## monoclinic SrCoN3 (C2/m, no. 12)
r²SCAN results
magnetic moment per atom: 0.00 μ_B/atom

## Cu2SrSnSe4 (I-42m)
evGW@r2SCAN results
theoretical electronic band gap: 0.81 eV

## PuSb (Fm-3m)
MS1 results
V/N: 29.4 Å3/atom
measured: volume 30.15 Å³/atom (diffraction)

## trigonal Ba3SrSn2O6 (P-3m1, no. 164), hole-type charge carriers
r2SCAN with spin–orbit coupling results
max. power factor/τ (T = 300 K): 4.1 ×10¹⁰ W/(m K² s)
max. power factor/τ (T = 600 K): 11 ×10¹⁰ W/(m K² s)
max. power factor/τ (T = 900 K): 17 ×10¹⁰ W/(m K² s)